| crystal | symmetry | case | method | result | lab value |
|---|---|---|---|---|---|
| Mo5As4 | I4/m | (110) surface, 6.8 Å film | GGA-PBEsol | surface energy per unit area 1.29 J/m2 | - |
| monoclinic CoNa2O3 | #9 | - | r²SCAN | D_calc 3.03 g cm⁻³; energy above the convex hull of competing phases 57 meV atom⁻¹; E_coh 3.98 eV atom⁻¹ | - |
| Ba-I | - | at 4.5 GPa | r²SCAN | average volume per atom 46.4 Å3/atom | Ba (Im-3m) at ambient pressure: volume 62.50 Å³/atom (5 K, diffraction) |
| BaMg2Ge2 | I4/mmm | - | r²SCAN | ΔHf -0.56 eV atom⁻¹ | - |